Computed values

Rh5PtNi2 (I4/mmm), neutral nickel vacancy defect, 32 atoms/cell
functional: r²SCAN
electronic density of states near the Fermi level (within about 0.4 eV): 1.135 states/eV per atom
spin polarization ratio near the Fermi energy: -31.09 %
net spin magnetization integrated over the cell: 18.35 Bohr magnetons
maximum site-projected spin moment: 1.064 Bohr magnetons

Y2Co2Ga (P4/mbm), neutral Co-on-Ga antisite, 30-atom cell
functional: r2SCAN+rVV10
electronic density of states near the Fermi level (within about 0.4 eV): 0.786 states/eV per atom
spin polarization ratio near the Fermi energy: -33.88 %
net spin magnetization integrated over the cell: 13.64 Bohr magnetons
maximum site-projected spin moment: 2.011 Bohr magnetons

Ba3Fe2InO9 (P-3m1), copper-on-iron substitution, substitution level 1/4
functional: r²SCAN
electronic density of states near the Fermi level (within about 0.4 eV): 0.329 states/eV per atom
maximum site-projected spin moment: 2.791 Bohr magnetons

AlB2-type chromium diboride
functional: rVV10
electronic density of states near the Fermi level (within about 0.4 eV): 0.705 states/eV per atom
maximum site-projected spin moment: 1.359 Bohr magnetons
experiment: ordered moment = 0.5 μB (hexagonal C32 (AlB2-type), single crystal, for Cr, neutron scattering)

Ca4Fe4P4C3N (I4mm)
functional: r²SCAN
electronic density of states near the Fermi level (within about 0.4 eV): 0.331 states/eV per atom
spin polarization ratio near the Fermi energy: -12.86 %
maximum site-projected spin moment: 1.920 Bohr magnetons
alloy formation enthalpy from the P4/nmm parent compounds CaFePN and CaFePC: -9.087 meV per atom

Ag3Zn4Al2 (C2/m), neutral zinc vacancy defect (next to 6 Ag, 2 Al and 4 Zn), 36 atoms/cell
functional: GGA-PBEsol
electronic density of states near the Fermi level (within about 0.4 eV): 0.308 states/eV per atom

Cu3Ta13 (Amm2)
functional: HSE06
electronic density of states near the Fermi level (within about 0.4 eV): 0.705 states/eV per atom

ordered Ba0.5Ca0.5ZnSn (Imm2)
functional: r²SCAN
electronic density of states near the Fermi level (within about 0.4 eV): 0.246 states/eV per atom

RuPt (P4/mmm)
functional: HSEsol
electronic density of states near the Fermi level (within about 0.4 eV): 0.955 states/eV per atom

Ba2Cu2CoO2S2 (I4/mmm)
functional: r2SCAN+rVV10
electronic density of states near the Fermi level (within about 0.4 eV): 0.126 states/eV per atom
maximum site-projected spin moment: 2.425 Bohr magnetons
experiment: ordered moment = 4.45 μB (for Co, powder neutron diffraction)

Zr2WSiGe (Pmc21), periodic 2/2 multilayer
functional: LDA
electronic density of states near the Fermi level (within about 0.4 eV): 0.372 states/eV per atom

PtPd4Se8 (R-3m), molybdenum-on-palladium substitution (site 1 of 2), 25% Mo doping
functional: r2SCAN+SOC
electronic density of states near the Fermi level (within about 0.4 eV): 0.522 states/eV per atom